First-principles data

r2SCAN+rVV10 run on Mo3Si(110) with a Ti2Se(100) overlayer finished: work of separation = 4.01 J/m², shortest distance across = 2.44 Å, contact potential = -0.102 eV
r2SCAN+rVV10 run on monoclinic Y4InAsTe2 (P2/m, no. 10) finished: unscreened plasma energy of free electrons = 2.36 eV, least unscreened plasma energy over polarisations = 2.16 eV, lowest plasmon = 15.32 eV, sunlight absorbed by an opaque piece = 60 %, daylight through a 10 nm film = 45 %, width of hyperbolic range = 0.00 eV
r2SCAN+rVV10 run on hexagonal Co(0001) with a WSi2(101) overlayer finished: work of separation = 4.14 J/m², shortest distance across = 2.17 Å, contact potential = 0.11 eV
DFT (r2SCAN) run on cubic ScFe2 (Fd-3m, no. 227), (111) face, top layer a half-occupied layer of Fe, then Sc finished: surface energy = 2.1 J/m²
DFT (r2SCAN) run on tetragonal RbZnBi (P4/nmm, no. 129), on the lattice of KZnBi finished: density of states within about 0.2 eV of the Fermi level = 0.106 states/eV per atom
rVV10 run on monoclinic NbCdBr4 (C2/m, no. 12) (remark: doubtful: it relaxed to a cell whose proportions differ from the given one's by over 8%) finished: lowest optical phonon at the zone centre (negative if imaginary) = 40.24 cm⁻¹
r2SCAN shifted to the HSE06 gap run on monoclinic Ac2CdTcO6 (C2/m, no. 12) finished: refractive index at long wavelengths = 2.15, electronic permittivity = 4.63, refractive index at 589 nm = 2.21, birefringence at long wavelengths = 0.031, birefringence at 589 nm = 0.032, Abbe number = 28
a fit to the RPA's screening (on r2SCAN's bands) run on Zn2SiTe4 (I-42m) finished: inverse range of the screening = 1.17 Å⁻¹
r2SCAN+U+rVV10 run on trigonal ordered Cs1.5Rb0.5CoBr4 (P-3m1, no. 164) finished: hole mass (in the ab plane) = 27 m_e
r2SCAN+rVV10 run on monoclinic TlReBr6 (C2/c, no. 15) finished: states at Fermi level with spin-orbit coupling = 0.42 per eV per atom
r2SCAN with HSE06 band edges run on tetragonal ordered Mg0.5Hg0.25Zn0.25S (I-42m, no. 121), missing magnesium atom (v_Mg) (remark: further charges may be stable) finished: emission width at 300 K (electron capture at charge -1) = 0.45 eV
SevenNet-0 (machine-learned potential) run on tetragonal BaMg2AgSi (I4mm, no. 107) finished: energy of formation = -0.3 eV per atom
DFT (r2SCAN) run on monoclinic CaAu2Si (P2_1/c, no. 14) finished: net moment = 0.0 μB per atom
Boltzmann equation in r2SCAN+D4 run on trigonal BiTeBr (P3m1, no. 156) finished: share of the lattice thermal conductivity that is tunnelling between modes at 300 K by the Boltzmann equation in r2SCAN = 1.49 %, mean lattice thermal conductivity at 300 K by the Boltzmann equation in r2SCAN = 2.29 W/(m K), mean width of the phonons, as a share of their frequency, in r2SCAN with dispersion forces at 300 K = 2.5 %, lattice thermal conductivity in its worst direction at 300 K by the Boltzmann equation in r2SCAN = 0.68 W/(m K), ratio of the lattice thermal conductivity in r2SCAN with dispersion forces at 300 K in the best direction to that in the worst = 4.58 [experimental value: thermal conductivity = 1.3 W/(m K) (295 K, less the electrons' part, experimental lattice part)]
DFT (r2SCAN) run on TiZn12 (I4/mmm) finished: energy of formation = -0.1 eV per atom
DFT (r2SCAN) run on CsAlMo2O8 (P-3m1) finished: mean electron mass = 5.10 electron masses
DFT (r2SCAN) run on orthorhombic CrFeCoRu (Pmm2, no. 25), 2 + 2 superlattice (remark: doubtful) finished: density of states within about 0.4 eV of the Fermi level = 0.844 states/eV per atom, spin polarisation near the Fermi level = -40.69 %, largest spin moment on one atom = 3.025 μB
r2SCAN+rVV10 run on Bi(01-12) with a ZrSi(001) overlayer, lattice match 3 finished: work of separation = 1.34 J/m², shortest distance across = 2.84 Å, contact potential = -0.539 eV
hybrid DFT (HSE06) run on cubic MgHfNi4 (F-43m, no. 216), -1.2% biaxial strain in the (001) plane finished: density of states within about 0.2 eV of the Fermi level = 0.405 states/eV per atom
MACE-MPA-0 (machine-learned potential) run on tetragonal VNi2Si2 (I4/mmm, no. 139) finished: elastic constant C11 = 100.6 GPa, elastic constant C12 = 146.8 GPa, elastic constant C13 = 106.1 GPa, elastic constant C33 = 269.5 GPa, elastic constant C44 = 55.55 GPa
r2SCAN+rVV10 run on monoclinic Ba2PH (P2_1/c, no. 14) finished: bulk modulus = 33 GPa
DFT (r2SCAN) run on hexagonal Ag3Au3In (P6_3/m, no. 176) finished: electrons per atom (filled shells, Ag 4d) = 9.8, band centre from the Fermi level (filled shells, Ag 4d) = -5.00 eV, electrons per atom (filled shells, Au 5d) = 9.8, band centre from the Fermi level (filled shells, Au 5d) = -4.38 eV, electrons per atom (filled shells, In 5s) = 1.4, band centre from the Fermi level (filled shells, In 5s) = -6.17 eV
hybrid DFT (HSE06) run on tetragonal Ca3MgTe4 (P4/mmm, no. 123), (001) face, top layer CaTe, then MgTe, from the bulk band edges finished: surface electron affinity = 2.4 eV
r2SCAN+rVV10 run on triclinic PdTeSe3 (P-1, no. 2) finished: electrons per atom (filled shells, Pd 4d) = 8.9, band centre from the valence band top (filled shells, Pd 4d) = -3.56 eV, electrons per atom (filled shells, Te 5s) = 1.9, band centre from the valence band top (filled shells, Te 5s) = -10.99 eV, electrons per atom (filled shells, Te 5p) = 3.8, band centre from the valence band top (filled shells, Te 5p) = -2.75 eV